Within r²SCAN+U, elpasolite CrNaRb$_2$F$_6$ is found to have a volume per atom of 14.8 Å^3/atom. When it is measured, the volume is 14.91 Å³/atom (diffraction).

Within r²SCAN, orthorhombic Ca$_3$BaGe$_2$ (Pmc2$_1$, orthorhombic) (T = 300 K) is found to have a median heat-carrier MFP of 11 nm, a median velocity of the phonons responsible for heat conduction of 2.0 km/s and a median lifetime of heat-carrying phonons of 5.0 ps.

Within r²SCAN, monoclinic Sn$_4$IrRh$_3$ (Pm, monoclinic) is found to have an unscreened Drude plasma energy of 5.38 eV, a minimum principal-axis bare plasma energy ħω_p,min of 3.39 eV, a lowest plasmon energy of 15.64 eV, a plasmonic quality factor −ε$_1$/ε$_2$ at 633 nm of 0.18, a solar absorptance of an opaque sample of 43 % and a visible light transmittance of a 10 nm film of 30 %.

Within r²SCAN, a hexagonal Ni$_4$LaB(10$\bar{1}$1) slab (P6/mmm, hexagonal) (La termination above Ni and, on the other side, Ni termination above Ni and 2 Ni) is found to have a mean surface energy γ of 1.79 J m-2 and a mean tensile surface stress τ (in-plane average) of 1.9 N/m.

Within r²SCAN, monoclinic GaY$_4$AsS$_2$ (P2/m, monoclinic) (remark: metallic, and in good metals electrons carry most of the heat) is found to have a K/G of 1.57, a longitudinal elastic wave velocity (v$_l$) of 5.34 km/s, a transverse sound velocity of 3.14 km/s, an average acoustic velocity of 3.48 km/s, a Debye temperature of 362 K and a theoretical minimum κ$_L$ of 0.79 W/m·K.

Within GGA-PBEsol, cubic AuTi$_3$N (Pm$\bar{3}$m, cubic) ((001) biaxial strain, ε = +3%) (remark: without LO-TO splitting) is found to have an ω$_{max}$(Γ) of 709 1/cm.

Within r²SCAN+U, CuRu2O6 (P42/mnm) is found to have a principal component of the electric field gradient at the copper site of 15.1 ×10²¹ V/m², an electric field gradient asymmetry η at the copper nucleus of 0.13, a Cu quadrupolar coupling magnitude of 80.5 MHz, a highest nuclear quadrupole resonance frequency of copper of 40.4 MHz, a principal component of the electric field gradient at the ruthenium site of 7.62 ×10²¹ V/m² and an electric field gradient asymmetry η at the ruthenium nucleus of 0.56.

Ni3Zn (I4/mmm) was studied in r²SCAN, where its width of the hyperbolic frequency range equals 0.00 eV and its average imaginary part of the interband relative permittivity (800–2500 nm) equals 44.

Within r²SCAN+rVV10, tetragonal CuCaSrO$_2$Br$_2$ (I4mm, tetragonal) is found to have a separation of the two highest valence bands in the VBM spin channel of 0.64 eV.

the Os(0001)/tetragonal zirconia-structured ZrO$_2$(101) interface was studied in r²SCAN+rVV10, where its interfacial spacing d equals 2.07 angstrom.

rhombohedral Au$_3$Rb$_2$CsSb$_2$ (R$\bar{3}$m, rhombohedral) was studied in r²SCAN (remark: doubtful), where its CBM effective mass equals 0.34 m₀.

Within r²SCAN, monoclinic GaCr$_3$N (P2$_1$/m, monoclinic) is found to have an average net Bader charge per Cr atom of 0.79 e, an average net Bader charge per Ga atom of -0.72 e and an average net Bader charge per N atom of -1.64 e.

Within r²SCAN with HSE06 band edges, the Au$_2$Ga/Ge(100) interface (remark: this method failed its lab check) is found to have a Schottky barrier Φ$_n$ of 0.64 eV and a Schottky barrier Φ$_p$ of 0.01 eV.

Ag2CuF6 (P21/c) was studied in r²SCAN+U, where its ΔE$_{hull}$ equals 18 meV per atom and its density equals 5.29 g/cm3.

La2PdAu3As4 (P-4m2) was studied in r²SCAN, where its Fermi-level density of states equals 0.30 per eV per atom.

orthorhombic Y$_2$SrGeN$_4$ (Cmcm, orthorhombic) was studied in r²SCAN, where its m$_h$* (∥ a) equals 0.80 m₀, its hole effective mass along the b axis equals 1.6 m₀ and its m$_h$* along c equals 1.9 m₀.